Simulation summary

Compound; Space group; System; expt.; Theory; Remark; Result
CuIn5Se8; P-42m; -; CuIn5Se8 (P-42m): band gap = 1.32 eV (film); r2SCAN+rVV10; -; calculated band gap 0.46 eV
Ca2PtO4; Imma; -; -; r2SCAN meta-GGA; -; mean electron effective mass 1.30 m_e
CaYSc4O8; Pmn21; -; -; r2SCAN meta-GGA; -; volume 11.7 Å³/atom
K3Tl(TeO3)2; P-3; -; -; r2SCAN+rVV10; -; net magnetic moment 0.00 μB/atom
monoclinic LaTaO4; P21/c; Ti on Ta's site, in the growth that favours it most; -; r2SCAN with HSE06 band edges; -; formation energy with Fermi level in mid gap 0.31 eV
ZnSnO2; C2/m; -; -; r2SCAN meta-GGA; -; bulk modulus 48 GPa
Pb5MnS6; C2/m; -; -; r2SCAN+rVV10; -; volume 24.7 Å³/atom
K3Y2UTe6; C2/m; -; -; r2SCAN+rVV10; -; "hole mass (along a) 6.5 m_e; hole mass (along b) 6.5 m_e"
Sc2Ti2N3; C2/m; -; -; r2SCAN, from the optical spectrum; -; plasma energy of the free electrons 2.65 eV
Nb4Mn3Fe; Pmmm; -; -; PET-OMat-S (machine-learned potential); -; formation energy -0.11 eV/atom
Er9Fe10Ge10; Immm; -; -; r2SCAN meta-GGA; -; volume 17.6 Å³/atom
PdNi2Ga; P4/mmm; +1.6% (110) biaxial strain, out-of-plane dimension fixed; -; r2SCAN meta-GGA; -; net magnetic moment 0.24 μB/atom
Y4Rh7Bi6; Im-3m; -; -; r2SCAN meta-GGA; -; calculated band gap 0.00 eV
Ti8FeNi3; P4/mmm; -; -; r2SCAN meta-GGA; -; "states at the Fermi level per eV per atom of its element (Ti 3d) 0.71; states at the Fermi level per eV per atom of its element (Fe 3d) 0.52; states at the Fermi level per eV per atom of its element (Ni 3d) 0.46"
AgRhF4; P2_1/c; -; -; r2SCAN meta-GGA; -; "elastic constant (C11) 103 GPa; elastic constant (C12) 58.7 GPa; elastic constant (C13) 51.5 GPa; elastic constant (C22) 94.1 GPa; elastic constant (C23) 66.2 GPa; elastic constant (C33) 101 GPa"
Ba6Mg5In; Immm; -; -; r2SCAN meta-GGA; -; "elastic constant (C11) 38.6 GPa; elastic constant (C12) 13.6 GPa; elastic constant (C13) 1.5 GPa; elastic constant (C22) 26.2 GPa; elastic constant (C23) 13.6 GPa; elastic constant (C33) 38.2 GPa"
Hf2ZrO; Cc; biaxial ε_∥ = +0.5%, (001) plane; -; HSE06 hybrid DFT; -; volume 17.6 Å³/atom
ditantalum nitride; P-31m; -; -; r2SCAN meta-GGA; -; mean interband ε2 from 800 to 2500 nm 21
scandium aluminate; R3c; -; -; r2SCAN meta-GGA; -; "lowest optical phonon at the zone centre (negative if imaginary) 241.8 cm⁻¹; mean lattice thermal conductivity at 300 K 14.89 W/(m K); lattice thermal conductivity across the c axis at 300 K 15.07 W/(m K); lattice thermal conductivity along the c axis at 300 K 14.54 W/(m K); mean lattice thermal conductivity at 300 K with a single isotope of each element 14.89 W/(m K)"
Sr4SnSi3; Pmm2; -; -; r2SCAN meta-GGA; -; "nearest neighbours (Si–Si) 2.54 Å; nearest neighbours (Sn–Si) 2.70 Å; nearest neighbours (Sr–Si) 3.29 Å; nearest neighbours (Sr–Sn) 3.33 Å"
Ga2AlN3; Imm2; -; -; AMSET without the carriers' screening of phonons (r2SCAN's bands fitted to HSE06's, with spin-orbit coupling); -; "mobility of holes at 600 K by AMSET 14 cm²/(V s); peak power factor with holes at 600 K by AMSET 18.2 μW/(cm K²); Seebeck coefficient with 10¹⁹ holes per cm³ at 600 K by AMSET 490 μV/K; peak figure of merit with holes at 600 K for an assumed lattice 0.70; mobility of holes at 600 K by AMSET along the second-best axis 12 cm²/(V s); rate at which polar phonons scatter holes in the pure crystal at 600 K 102.3 per ps"
amorphous HfO2; -; Pt on Hf's site, mean over sites; -; r2SCAN meta-GGA; "the same calculation in HSE06 failed its lab check; a learned potential made the glass"; "transition level above valence band (+1/0) 0.45 eV; transition level above valence band (0/-1) 1.97 eV; transition level above valence band (-1/-2) 1.48 eV; transition level above valence band (-2/-3) 3.17 eV; transition level above valence band (-3/-4) 2.62 eV; transition level above valence band (0/-2) 1.73 eV"
Na3Sr3La3OF17; P1; -; -; HISS; doubtful; calculated widest gap near the Fermi level 5.240 eV
Ca3CoC4; C2/m; -; -; r2SCAN meta-GGA; -; volume 15.2 Å³/atom
Y2UPu3N6; C2/m; -; -; r2SCAN meta-GGA; -; calculated band gap 0.13 eV
MgTlP; R-3m; -; -; HSE06 hybrid DFT; -; calculated layer band gap 1.71 eV
CaCdO2; R-3m; -; Cd0.5Ca0.5O (alloy, Fm-3m): optical gap = 2.83 eV; HISS; -; "calculated band gap by HISS 4.27 eV; calculated excess of the least direct gap over the band gap by HISS 0.57 eV"
BaBi2S4; Cc; -; -; r2SCAN+rVV10; -; formation energy -1.03 eV/atom
Rb2Ag(SCN)3 (110) surface; P2_1/c; a half-occupied layer of Ag termination above Ag, from the bulk band edges; -; HSE06 hybrid DFT; -; surface ionization energy 6.02 eV
K3Pu3SbSe8; R-3m; -; -; r2SCAN+rVV10; -; "magnetisation 0.35 T; spin polarisation at Fermi level 100 %"
KBaCuSnSe4; I222; -; -; r2SCAN meta-GGA; -; volume 27.0 Å³/atom
TaNb; Fd-3m; -; -; r2SCAN meta-GGA; -; "interband ε2 (0.5 eV) 7.3; interband ε2 (0.75 eV) 5.0; interband ε2 (1 eV) 6.6; interband ε2 (1.25 eV) 8.6; interband ε2 (1.5 eV) 8.9; interband ε2 (2 eV) 9.9"